compound & symmetry & case & functional & remark & result & lab value \\
\hline
Mg$_2$CaAs$_2$ & #164 & - & GW (G0W0@PBE) & - & calculated band gap 2.0 eV & - \\
Pb$_2$Rb$_2$O$_3$ & #199 & - & DD-r2SCANH with spin-orbit coupling & - & excess of the least direct gap over the band gap by DD-r2SCANH 0.01 eV & - \\
V & Im-3m & -0.5% biaxial strain in the (001) plane & DFT-r2SCAN & doubtful & phonon-limited resistivity at 300 K 29 μΩ cm & unstrained V (Im-3m): resistivity = 20.1 μΩ cm (298 K) \\
Pd$_3$Ca & #166 & B interstitial & DFT-r2SCAN & - & binding energy of one added B atom 0.38 eV; volume that one added B atom takes up 12.1 Å³; change of the cell's net moment with one B atom added 0.00 μB & - \\
zinc-blende AlAs & F-43m & -2% biaxial strain in the (111) plane & DFT-PBEsol & - & lowest optical phonon at the zone centre (negative if imaginary) 362.2 cm⁻¹; mean lattice thermal conductivity at 300 K 73.28 W/(m K); lattice thermal conductivity across the c axis at 300 K 71.57 W/(m K); lattice thermal conductivity along the c axis at 300 K 76.69 W/(m K); mean lattice thermal conductivity at 300 K with a single isotope of each element 73.28 W/(m K) & unstrained AlAs (F-43m): thermal conductivity = 84 W/(m K) (bulk, approximate value); unstrained AlAs (sphalerite, F-43m): thermal conductivity = 84 W/(m K) (300 K); unstrained AlAs (zincblende, F-43m): thermal conductivity = 0.8 W/(cm K) \\
θ-CuAl$_2$ & #140 & - & PET-OMAD-S (machine-learned potential) & - & elastic constant C44 29.27 GPa; Poisson's ratio (Hill average) 0.344; longitudinal speed of sound in a polycrystal 5.744 km/s; transverse speed of sound in a polycrystal 2.802 km/s; elastic Debye temperature 384.7 K & Poisson's ratio = 0.34 (4.2 K, ultrasonic pulse-echo), Debye temperature = 402 K (single crystal, from elastic constants, pulse-echo-overlap elastic constants at 4.2 K) \\
Cu6S5 & R-3 & - & DFT-r2SCAN & - & magnetic moment 0.0 μB per atom & - \\
ZnTeO4 & P2/c & - & MACE-MPA-0 (machine-learned potential) & - & lowest optical phonon at the zone centre (negative if imaginary) 87.02 cm⁻¹ & - \\
L12 SnPt$_3$ & - & - & DFT (LDA) & - & density of states within about 0.2 eV of the Fermi level 0.297 states/eV per atom; mean Fermi velocity 3.162 10⁵ m/s & - \\
AlBrCl4 & P2/c & - & rev-vdW-DF2 & - & calculated least direct gap 2.20 eV & - \\
PdCaF$_4$ & #140 & temperature: 300 & Boltzmann equation in PET-MAD, on a structure that the potential relaxed and DFT didn't & - & share of the lattice thermal conductivity that is tunnelling between modes at 300 K by the Boltzmann equation in a learned potential 7 %; share of the heat-carrying phonons' scattering that is by four-phonon collisions at 300 K by the Boltzmann equation in a learned potential 6 %; free path beyond which half of the heat is carried at 300 K by the Boltzmann equation in a learned potential 21.8 nm & - \\
ZnSnSe$_2$ & #160 & atomically thin sheet, 1-layer & PBE+D3(BJ) & - & cleavage energy 0.4 J/m² & - \\
In$_2$AgTi & #156 & - & MACE-MPA-0 (machine-learned potential) & - & volume 21 Å³ per atom & - \\
YNi2B2C & I4/mmm & -3% biaxial strain in the (001) plane & MACE-MPA-0 (machine-learned potential) & - & energy relative to the unstrained cell 21.04 meV/atom; mean in-plane stress, positive in tension -11.06 GPa & - \\
V2C & P-3m1 & on the lattice of Ta2C & DFT-r2SCAN & - & resistivity times mean free path, ρλ (in the basal plane) 22.34 10⁻¹⁶ Ω m²; resistivity times mean free path, ρλ (along c) 25.97 10⁻¹⁶ Ω m² & - \\
rock-salt titanium(IV) carbide & #225 & (110)-oriented surface, thickness t = 9.2 Å & DFT (LDA) & - & work function 4.1 eV & work function = 3.7 eV ((110) face) \\